First-principles data

Within revPBE, cubic NiS₂ is found to have a Ni spin moment of 0.80 μ_B. In experiments on it, the ordered moment is 1.2 μB (for Ni, at 1.5 K, by neutron diffraction, on a powder).

Within HSE06+D3, Ni₃TeO₆ [R3] (remark: D3 may have made this false) is found to have a Ni spin moment of 1.71 μ_B. In experiments on it, the ordered moment is 2.03 μB (for Ni, neutron powder diffraction).

Within revPBE+D3, monoclinic TaNi₃ is found to have a Ni spin moment of 0.00 μ_B.